First-principles data

| Formula | Space group | System | Method | Remark | Result | measured |
|---|---|---|---|---|---|---|
| orthorhombic iron distannide | No. 70 | - | DFT (r2SCAN) | - | intraband plasma frequency 4.73 eV; rms band velocity at the Fermi level 6.41 ×10⁵ m/s; interconnect figure of merit ρλ 16.8 ×10⁻¹⁶ Ω m²; lowest Drude plasma frequency 4.41 eV; maximum plasma frequency 4.93 eV; product of bulk resistivity and mean free path (ρ0λ) along the optimal axis 15.1 ×10⁻¹⁶ Ω m² | - |
| monoclinic barium hafnium oxide Ba2Hf3O8 | No. 12 | - | DFT (r2SCAN) | - | O a-axis RMS displacement at 298 K 0.090 angstrom; √⟨u_b²⟩ of O at 298 K 0.087 angstrom; rms displacement of O along c at 298 K 0.086 angstrom | - |
| rhombohedral thallium tin lead bromide Tl2SnPbBr6 | No. 146 | - | DFT (PBEsol) | - | c13 18.85 GPa; c33 20.68 GPa; c44 7.50 GPa; Poisson's ratio νH in the Hill approximation 0.405; longitudinal sound velocity vl (polycrystalline) 2.203 km/s; transverse wave speed cT in a polycrystalline solid 0.881 km/s | - |
| LiMnF3 | R3c | - | r2SCAN+U | - | spontaneous weak-ferromagnetic magnetisation μ_0M 3.5 mT | - |
| tetragonal Rb2ScSi4O10F | No. 87 | at 300 kelvin | DFT (r2SCAN) | - | phonon frequency below which 50% of the heat is carried for a grain size of 100 nm 126 1/cm; phonon frequency below which 90% of the heat is carried for a grain size of 100 nm 414 1/cm | - |
| orthorhombic magnesium niobium oxide MgNb2O5 | No. 63 | - | DFT (PBEsol) | - | lowest Γ-point phonon frequency excluding acoustic modes (imaginary reported as negative) -156.9 1/cm | - |
| tetragonal BaAuGa2Sn intermetallic | No. 107 | - | DFT (r2SCAN) | - | closest Au–Ga contact distance 2.63 angstrom; closest Au–Sn contact distance 2.80 angstrom; closest Ba–Ga contact distance 3.56 angstrom | - |
| stannite-type Cu2HgSnSe4 | - | under uniaxial strain of +1.5% in the [110] direction | DFT (PBEsol) | - | lowest Γ-point phonon frequency excluding acoustic modes (imaginary reported as negative) 35.53 1/cm | - |
| Ca4InGa2 | R-3m | - | DFT (r2SCAN) | - | g(EF) 0.42 per eV per atom | - |
| monolayer GeSe on Re(0001) | - | - | r2SCAN+rVV10 with HSE06 band edges | the sheet didn't stay whole; this method failed a lab check: a barrier's change between two contacts, against spectra | Schottky barrier height for electrons 0.901 eV; Schottky barrier height for holes 0.969 eV | - |
| monoclinic lead gold fluoride PbAuF5 | No. 15 | - | hybrid DFT (HSE06) | - | calculated band gap 2.72 eV | - |
| tetragonal Co4Pt5 intermetallic | No. 139 | - | DFT (r2SCAN) | - | density of states at the Fermi energy including spin-orbit interaction 0.76 per eV per atom; cohesive energy Ec including the spin-orbit interaction 5.00 eV per atom | - |
| Pa2Am4O11 | C2 | - | DFT (r2SCAN) | - | calculated smallest direct band-gap energy Eg,dir 0.23 eV; calculated band gap with SOC 0.05 eV | - |
| hexagonal LaRh6Sn4 intermetallic | No. 187 | - | DFT (r2SCAN) | - | avg. Im ε_inter for λ from 800 to 2500 nm 35 | - |
| V4Cr3Fe | P4/mmm | - | DFT (r2SCAN) | - | theoretical density 6.84 g/cc | - |
| monoclinic lithium yttrium scandium telluride Li3Y2ScTe6 | No. 12 | - | r2SCAN shifted to the HSE06 gap with spin–orbit coupling | - | calculated energy difference ΔE (absorption onset minus band gap) 0.84 eV; photon energy hν at the 10 per micron onset of direct absorption 2.48 eV; direct absorption coefficient at 589 nm 2.6 per μm; η_max of an ideal 0.5 μm thick solar cell (direct transitions only) 11.1 % | - |
| tetragonal CaIrGa3 intermetallic | No. 107 | - | DFT (r2SCAN) | - | single-crystal elastic constant C11 111 GPa; single-crystal elastic constant C12 45.1 GPa; single-crystal elastic constant C13 76.8 GPa; single-crystal elastic constant C33 145 GPa; single-crystal elastic constant C44 27.9 GPa; single-crystal elastic constant C66 22.3 GPa | - |
| Mg3NiIn | Pmma | - | DFT (r2SCAN) | - | ρλ product along the least favorable axis 20.2 ×10⁻¹⁶ Ω m² | - |
| Pb3GeO5 | P21 | Sb on Ge's site | r2SCAN with HSE06 band edges | - | no-phonon line energy for hole trapping by the defect in charge state -1 1.90 eV; lattice reorganization energy λ (h⁺ capture, initial q = -1) 0.91 eV; mean phonon energy Eph for capture of a hole by the -1 charge state 49 meV; lower bound on the Huang–Rhys factor S for hole capture in charge state -1 18.7; classical barrier ΔEb for non-radiative hole capture in the -1 charge state 0.27 eV; emission peak energy for radiative hole capture in charge state -1 1.00 eV | - |
| monoclinic lithium cobalt phosphate | No. 15 | neutral Co_{Li}, 42-atom cell, μi = μi(pure element) | DFT (PBEsol) | - | energy of formation 4.30 eV | - |
| tetragonal holmium orthovanadate | No. 88 | at 600 kelvin | DFT (r2SCAN) | - | κL along a in a single 100 nm grain 3.0 W m⁻¹ K⁻¹; b-axis κph within one 100 nm crystallite 3.0 W m⁻¹ K⁻¹; intragranular κ_lat along the c axis (grain size 100 nm) 2.6 W m⁻¹ K⁻¹ | - |
| monoclinic Ba4RhAu intermetallic | No. 15 | - | r2SCAN+rVV10 | - | net spin moment μS from a spin-orbit calculation 0.35 μB per formula unit | - |
| tetragonal Ti4TaCu3 intermetallic | No. 123 | - | DFT (r2SCAN) | - | incompressibility 140 GPa | - |
| NaCuHfSe3 | Pnma | - | DFT (r2SCAN) | - | B/G 2.10; vl 3.19 km/s; transverse wave speed cT 1.72 km/s; average acoustic velocity 1.92 km/s; Debye temperature (ΘD) 203 K; theoretical minimum κL 0.47 W m⁻¹ K⁻¹ | - |
| beta-lithium orthotantalate | - | V_{O}, on the 8f position with (x, y, z) = (0.2, 0.12, 0.37) | r2SCAN with HSE06 band edges | further charges may be stable | charge-state transition level (2+/+) referenced to the VBM 3.83 eV; charge-state transition level (2+/+) under the CBM 2.38 eV; charge-state transition level (+/0) referenced to the VBM 4.70 eV; donor ionization energy (+/0) 1.52 eV; acceptor ionization energy (0/−) 5.35 eV; charge-state transition level (0/−) under the CBM 0.86 eV | - |
| interface between zirconium nitride and Cd2SeTe (001) | - | - | r2SCAN with HSE06 band edges | this method failed a lab check: a barrier's change between two contacts on one III–V crystal; this method failed a lab check: a barrier's change between two nitrides or other such compounds on Si or Ge | Schottky barrier height for electrons 0.32 eV; Schottky barrier height for holes 0.78 eV | - |
| hexagonal rubidium magnesium fluoride | No. 194 | - | DFT (r2SCAN) | - | theoretical density 3.98 g/cc; energy above the convex hull of competing phases -12 meV per atom; cohesive energy 4.56 eV per atom | - |
| Pa-3 ruthenium ditelluride (110)/Pnma thorium disulfide (100) | - | - | r2SCAN+rVV10 | - | work per unit area to separate the interface into two free surfaces 0.93 J m⁻²; shortest nearest-neighbour distance across the interface 2.37 angstrom; interfacial dipole -0.92 eV | - |
| Fm-3m zirconium nitride (100)/Pnma YCuS2 (100) | - | - | r2SCAN+rVV10 | this method failed a lab check: work of separation | work per unit area to separate the interface into two free surfaces 0.80 J m⁻² | - |
| CaMg2Bi2 | P-3m1 | - | r2SCAN+rVV10 | - | energy above the convex hull 0.0 meV per atom; cohesive energy 2.89 eV per atom; theoretical density 5.66 g/cc; formation energy with SOC -0.669 eV per atom | density = 5.8 g/cm³ (Al2CaSi2 type, direct density measurement) |
| orthorhombic strontium molybdate | No. 63 | - | DFT (r2SCAN) | - | G_Hill 19.75 GPa; modulus of elasticity (Hill average) 52.37 GPa; Poisson's ratio νH in the Hill approximation 0.326; longitudinal sound velocity vl (polycrystalline) 4.305 km/s; transverse wave speed cT in a polycrystalline solid 2.188 km/s | SrMoO4 (I41/a): shear modulus = 33 GPa, Young's modulus = 87 GPa, Poisson's ratio = 0.278 (298 K, Hill average from single-crystal elastic constants, ultrasonic pulse), longitudinal speed of sound = 5.106 km/s (298 K, Hill average from single-crystal elastic constants, ultrasonic pulse), transverse speed of sound = 2.83 km/s (298 K, Hill average from single-crystal elastic constants, ultrasonic pulse) |
| monoclinic monocalcium aluminate | No. 4 | - | DFT (r2SCAN) | - | volume per atom 12.7 Å^3/atom | CaAl2O4 (P21/c): volume = 12.73 Å³/atom (diffraction) |